Simulation summary

We ran r2SCAN+rVV10 on C₆H₁₈AsCl₂NSi₂ [#2] and found that its N 2p electron count per atom (filled states) is 4.4, its occupied N 2p band centre relative to the VBM is -3.20 eV, its H 1s electron count per atom (filled states) is 0.7, its occupied H 1s band centre relative to the VBM is -5.03 eV, its Si 3p electron count per atom (filled states) is 1.7 and its occupied Si 3p band centre relative to the VBM is -3.88 eV. We ran r2SCAN and r2SCAN+rVV10 on HfP₂S₆ [#146] (remark: signs depend on the cell's orientation) and found that its electronic part of the linear electro-optic coefficient r22 is -0.68 pm/V, its electronic part of the linear electro-optic coefficient r41 is 0.00 pm/V, its electronic part of the linear electro-optic coefficient r33 is 0.16 pm/V, its electronic part of the linear electro-optic coefficient r11 is -0.03 pm/V, its electronic part of the linear electro-optic coefficient r51 is 0.09 pm/V and its electronic part of the linear electro-optic coefficient r13 is 0.06 pm/V. When ZrGeTe₄ [#36] (at 600 K) is calculated with r2SCAN+rVV10, the median velocity of phonons carrying heat along the best-conducting direction is 1.4 km s⁻¹ and the median τ_ph (heat carriers, highest-κ direction) is 13 ps. When glassy Si₂₁.₇O₆₀.₈Ca₁₇.₅ is calculated with r2SCAN+rVV10 (remark: a learned potential made the glass), the average Born effective charge of Ca is 2.36 e, the average Born effective charge of O is -1.77 e and the average Born effective charge of Si is 3.06 e. We ran r²SCAN on the (110) full-Heusler Fe₂NbAl surface [#225] (top layer Fe₂NbAl, then Fe₂NbAl) and found that its γ_surf is 3.02 J m-2. We ran r²SCAN on Y₂GaSi₂ [#127] and found that its Bader partial charge averaged over Y sites is 1.56 e, its Bader partial charge averaged over Ga sites is -0.49 e and its Bader partial charge averaged over Si sites is -1.32 e. When GeS [#11] is calculated with HSE06+SOC, the electrical conductivity per relaxation time σ/τ of the undoped material at 300 K is 0.00015 ×10¹⁸ per Ω m s, the electrical conductivity per relaxation time σ/τ of the undoped material at 600 K is 0.038 ×10¹⁸ per Ω m s and the electrical conductivity per relaxation time σ/τ of the undoped material at 900 K is 0.31 ×10¹⁸ per Ω m s. We ran r2SCAN+rVV10 on Zn₃MnCr₈Te₁₆ [#160] and found that its magnetic moment is 1.04 μB/atom. We ran HSE06+SOC on the Ga₀.₀₆₂₅In₀.₉₃₇₅As/InP₀.₁₈₇₅As₀.₈₁₂₅ heterojunction, coherently strained to (001)-oriented GaAs₀.₁₂₅Sb₀.₈₇₅ and found that its conduction band lineup (InP0.1875As0.8125 measured from Ga0.0625In0.9375As) is 0.086 eV, its valence band lineup (Ga0.0625In0.9375As measured from InP0.1875As0.8125) is 0.074 eV, its computed E_g(Ga0.0625In0.9375As) is 0.318 eV and its computed E_g(InP0.1875As0.8125) is 0.478 eV. We ran HSE on GaP(100) on AlP(100), lattice match 2 and found that its valence band lineup (GaP measured from AlP) is 0.60 eV. Experimentally, the interface of AlP with GaP (zincblende) has a valence band offset of 0.55 eV (GaP's edge is the higher). We ran r2SCAN with HSE06 band edges on C_O in CaP₂O₆ [#9] (site 4a at 0.11 0.1 0.54, in the growth that favours it most) and found that its energy of formation for net charge +1 with the electron chemical potential at the VBM is 0.35 eV, its energy of formation for net charge 0 with the electron chemical potential at the VBM is 4.00 eV, its energy of formation for net charge -1 with the electron chemical potential at the VBM is 7.96 eV and its energy of formation for net charge -2 with the electron chemical potential at the VBM is 13.08 eV. When Nᵢ in B-Ta₂O₅ [#15] is calculated with r2SCAN with HSE06 band edges, the zero-phonon line (ZPL) for hole capture at q = +2 is 2.45 eV, the lattice relaxation energy for hole capture by the +2 charge state is 2.02 eV, the mean phonon energy ħω for hole capture at q = +2 is 48 meV and the classical barrier for nonradiative hole capture in charge state +2 is 0.02 eV. We ran r²SCAN on BaNb2O3(PO4)2 [R-3m] and found that its magnitude of C_Q(Nb) is 22.0 MHz, its highest Nb NQR frequency is 3.67 MHz, its phosphorus electric field gradient (V_zz) is -3.60 ×10²¹ V/m² and its quadrupole asymmetry parameter for phosphorus is 0.00. When LiRuCl₂F₄ [#113] is calculated with HSE, the computed E_g (direct) is 2.21 eV. We ran r2SCAN+SOC on electrons in CaMgP2O7 [P-1] and found that its largest ratio of power factor to scattering time at 300 K is 2.9 ×10¹⁰ W/(m K² s), its largest ratio of power factor to scattering time at 600 K is 8.1 ×10¹⁰ W/(m K² s) and its largest ratio of power factor to scattering time at 900 K is 14 ×10¹⁰ W/(m K² s). When ZrPtGa₅ [#123] is calculated with r²SCAN, the volume-specific absorption cross-section σ_abs/V of a small sphere in H₂O (400–700 nm) is 15 μm²/μm³ and the volume-specific absorption cross-section σ_abs/V of a small sphere in H₂O (700–1350 nm) is 4.3 μm²/μm³. When Nb₃WS₈ [#160] is calculated with r2SCAN+D3(BJ), the minimum optical phonon frequency ω_min at the Γ point (imaginary modes negative) is 92.90 cm^-1. We ran HSE06+BSE on InGaO3 [R3c] and found that its RI at 589 nm (incl. excitons) is 2.107. We ran r²SCAN on zinc-blende CdS [F-43m] (+2% biaxial strain in the (111) plane) and found that its minimum optical phonon frequency ω_min at the Γ point (imaginary modes negative) is 219.2 cm^-1, its orientation-averaged phonon thermal conductivity at 300 K is 16.72 W/m-K, its basal-plane (⊥ c) lattice thermal conductivity at T = 300 K is 17.08 W/m-K, its c-axis phonon thermal conductivity κ_ph at T = 300 K is 15.99 W/m-K and its mean phonon thermal conductivity κ_ph at 300 K, excluding phonon-isotope scattering is 17.57 W/m-K. Experiment gives unstrained CdS (P63mc) a thermal conductivity of 0.2 W/(cm K) (300 K). Experiment gives unstrained CdS (greenockite, P63mc) a thermal conductivity of 14 W/(m K) (in the basal plane). Experiment gives unstrained CdS (wurtzite, P63mc) a thermal conductivity of 0.2 W/(cm K) (along c). We ran r2SCAN with HSE06 band edges on V_O in HfGe₂O₆ [#15] (site 8f at 0.13 0.49 0.95) and found that its zero-phonon line (ZPL) for hole capture at q = -1 is 4.92 eV, its lattice relaxation energy for hole capture by the -1 charge state is 1.18 eV, its mean phonon energy ħω for hole capture at q = -1 is 66 meV, its classical barrier for nonradiative hole capture in charge state -1 is 2.96 eV, its PL band maximum ħω_max for radiative capture of a VBM hole in charge state -1 is 3.74 eV and its spectral width of the emission at T = 300 K (h⁺ capture, initial q = -1) is 0.71 eV. When CaUTaO6 [P-31c] is calculated with r2SCAN+U, the computed E_g (direct) is 2.34 eV and the computed E_g (with SOC) is 2.14 eV. When EuAuSb [#194] is calculated with r2SCAN+rVV10, the computed E_g (with SOC) is 0.00 eV. As measured, EuAuSb (P63/mmc) has a band gap of 0 eV (metallic, no gap). We ran r²SCAN on Y₃Pd₅ [#63] and found that its Y 4d electron count per atom (filled states) is 1.9, its DOS-weighted average of E − E_F over occupied Y 4d states is -2.73 eV, its Pd 4d electron count per atom (filled states) is 9.3 and its DOS-weighted average of E − E_F over occupied Pd 4d states is -3.29 eV. When AgSc₂Te₃ [#12] is calculated with r²SCAN, the volume per atom is 26.4 Å^3/atom.